Computed values

MnFe2CoPt4 in P4/mmm
functional: r2SCAN
magnetisation μ0M in r2SCAN: 0.56 T
self-consistent anisotropy field in r2SCAN: -18.4 T
self-consistent bound on the energy product in r2SCAN: 0 kJ/m³
self-consistent magnetic hardness κ in r2SCAN: 0.00

Cs2PbI3Cl in Immm
functional: r2SCAN+rVV10
mean electron effective mass: 0.21 m_e

Nb2Rh2Pd in C2/m
functional: r2SCAN
field gradient Vzz (Pd): -5.94 ×10²¹ V/m²
field gradient's asymmetry (Pd): 1
quadrupole coupling size (Pd): 94.8 MHz
highest NQR line (Pd): 25.1 MHz

BaZnAs in C2/m
functional: r2SCAN+rVV10
mean Bader charge (Ba): 1.30 e
mean Bader charge (Zn): 0.06 e
mean Bader charge (As): -1.36 e

CaAuF5 in P-1
functional: r2SCAN
shear modulus: 12.1 GPa
Young's modulus: 30.9 GPa
Poisson ratio: 0.27
density: 4.64 g/cm³
hydrostatic bulk modulus: 17.4 GPa
universal anisotropy index: 12

NaCaSiO3(OH) in P21, holes
functional: r2SCAN + SOC
remark: The holes are so heavy that they may hop rather than move in bands, which the calculation assumes
Seebeck coefficient at 900 K (doping 1e+18 per cm³): 851 μV/K
Seebeck coefficient at 900 K (doping 1e+19 per cm³): 652 μV/K
Seebeck coefficient at 900 K (doping 1e+20 per cm³): 454 μV/K
Seebeck coefficient at 900 K (doping 1e+21 per cm³): 255 μV/K

Fe2B in I4/mcm
functional: r2SCAN
remark: doubtful
volume: 9.1 Å³/atom
lab value: volume = 9.24 Å³/atom (diffraction)

Au2InSn2Sb in P-4m2
functional: OFR2
density of states within about 0.4 eV of the Fermi level: 0.416 states/eV per atom

GaAlP2 in R3m
functional: r2SCAN
largest shear thickness coupling k2: 0.1 %
largest clamped film e31f: 0.07 C/m²
largest harvesting figure: 0.1 GPa

W2MoS6 in P-6m2
functional: r2SCAN and r2SCAN+rVV10
remark: signs depend on the cell's orientation
ions' part of the Pockels coefficient (r22): -0.01 pm/V

CaGa2P2 in P63/mmc
functional: r2SCAN
isochoric specific heat at 298 K: 0.468 J/(g K)

HfZrNi4 in F-43m
functional: r2SCAN
wavelength (dip in reflectance): 450 nm
reflectance (dip in reflectance): 51 %

C3H19NNa2O12P2 in P-1
functional: HSE06
calculated band gap: 6.24 eV

Ta6VPt in Pm-3
functional: r2SCAN
net magnetic moment: 0.00 μB/atom

Cs2NpCl4F2 in I4/mmm, Np-237 Moessbauer spectrometry
functional: r2SCAN
isomer shift against NpAl2 (Np): -7 mm/s

orthorhombic KCdF3 in Pnma, conduction electrons
functional: r2SCAN + SOC
highest power factor over relaxation time (300 K): 3.0 ×10¹⁰ W/(m K² s)
highest power factor over relaxation time (600 K): 8.2 ×10¹⁰ W/(m K² s)
highest power factor over relaxation time (900 K): 15 ×10¹⁰ W/(m K² s)